First-principles data

| crystal | space group | case | functional | remark | highest optical phonon frequency at Γ [1/cm] | experiment |
|---|---|---|---|---|---|---|
| TaSe2H | R3m, #160 | - | PET-OMAD-S+D3(BJ) (machine-learned potential) | without LO-TO splitting | 1347 | - |
| BaSrZnSb2 | Cmc21, #36 | - | HSE06 hybrid DFT | without LO-TO splitting | 158 | - |
| SnWO4 | Pnna | - | r2SCAN meta-GGA | has imaginary modes; without LO-TO splitting | 975 | highest zone-centre phonon 778 cm⁻¹ (powder, micro-Raman spectroscopy) |
| Cu2C4N2H3SCl | P-1 | - | r2SCAN+rVV10 | without LO-TO splitting | 3186 | - |
| LiZrPtGa | F-43m, #216 | ε_biax = +1.5% in the (001) plane | DFT (PBEsol) | without LO-TO splitting | 385 | - |
| RaS2 | C2/c, #15 | (001) plane strained biaxially by +1.6%, remaining dimensions unchanged | HSE06 hybrid DFT | without LO-TO splitting | 489 | - |
| Zr4CN3 | R-3m, #166 | - | HSE06 hybrid DFT | without LO-TO splitting | 610 | - |
| CdZn4S4Se | R3m, #160 | - | PET-MAD-S 1.6 (machine-learned potential) | without LO-TO splitting | 337 | - |
| Co3Si | Fm-3m, #225 | - | DFT (PBEsol) | without LO-TO splitting | 326 | - |
| Ti3SiGe | Cmcm | - | HSE06 hybrid DFT | without LO-TO splitting | 424 | - |
| AgHg2AlO4 | I-42m | - | DFT-LDA | without LO-TO splitting | 717 | - |
| SrTiO3 | P21/m, #11 | - | r2SCAN meta-GGA | without LO-TO splitting | 842 | SrTiO3 (cubic perovskite, Pm-3m): highest zone-centre phonon 546.1 cm⁻¹ (single crystal, 300 K, FTIR reflectivity) |
| UBC | Cmcm, #63 | ε_biax = +0.8% in the (001) plane | DFT (PBEsol) | without LO-TO splitting | 945 | - |
| Ca2ZnPtN | P4/mmm, #123 | - | PET-OMat-S (machine-learned potential) | without LO-TO splitting | 596 | - |
| MnWO4 | P2/c, #13 | - | SCAN | without LO-TO splitting | 853 | highest zone-centre phonon 885 cm⁻¹ (Raman and IR spectroscopy) |
| BeZn2S3 | Imm2, #44 | - | DFT-LDA | without LO-TO splitting | 559 | - |